Simulation summary

At the r2SCAN level, Ge2 Li3 Pa1 Se6 [No. 12] shows an energy above the hull (EAH) of 32 meV atom⁻¹, an E_coh of 3.90 eV per atom, a mass per unit volume of 5.38 g/cc and an E_form (SOC) of -1.068 eV per atom.

According to r2SCAN+rVV10, Cl2 Mo1 O2 [No. 25] has an energy above the hull (EAH) of 40 meV atom⁻¹, an E_coh of 4.48 eV per atom and a mass per unit volume of 2.78 g/cc. In experiments on Cl2 Mo1 O2 (phase not stated), the density is 3.31 g/cm³ (290 K).

At the r2SCAN+rVV10 level, K3 Pm1 Se6 Sm2 [No. 12] (remark: 4f levels left out) shows an energy above the hull (EAH) of 0.0 meV atom⁻¹ and a mass per unit volume of 4.82 g/cc.

According to r2SCAN, Sr5 Zn3 [No. 140] has an energy above the hull (EAH) of 14 meV atom⁻¹, an E_coh of 1.81 eV per atom, a D(EF) of 0.75 per eV per atom and a mass per unit volume of 3.66 g/cc.

According to r2SCAN, RbInF4·2H2O [No. 15] has an energy above the hull (EAH) of 0.0 meV atom⁻¹, an E_coh of 3.81 eV per atom and a mass per unit volume of 3.46 g/cc.

According to r2SCAN+rVV10, O4 S1 Sn1 [No. 62] has an energy above the hull (EAH) of 54 meV atom⁻¹, an E_coh of 4.51 eV per atom, a mass per unit volume of 4.31 g/cc and an E_form (SOC) of -1.510 eV per atom. In the lab, O4 S1 Sn1 (Pnma) shows a density of 4.15 g/cm³ and a formation enthalpy of -887 kJ/mol.

According to r2SCAN, stannite-type Cu2ZnSnS4 has an energy above the hull (EAH) of 5 meV atom⁻¹, an E_coh of 3.61 eV per atom, a mass per unit volume of 4.60 g/cc and an E_form (SOC) of -0.569 eV per atom. Experiment gives it a density of 4.567 g/cm³ (kesterite, powder, X-ray density, X-ray diffraction). Experiment gives Cu2ZnSnS4 (I-4) a formation enthalpy of -468 kJ/mol, or -0.606 eV per atom (at 298 K, by reaction calorimetry from simple sulphides).

According to r2SCAN+rVV10, As2 O1 S2 [No. 1] has an energy above the hull (EAH) of 52 meV atom⁻¹, an E_coh of 3.52 eV per atom and a mass per unit volume of 3.70 g/cc.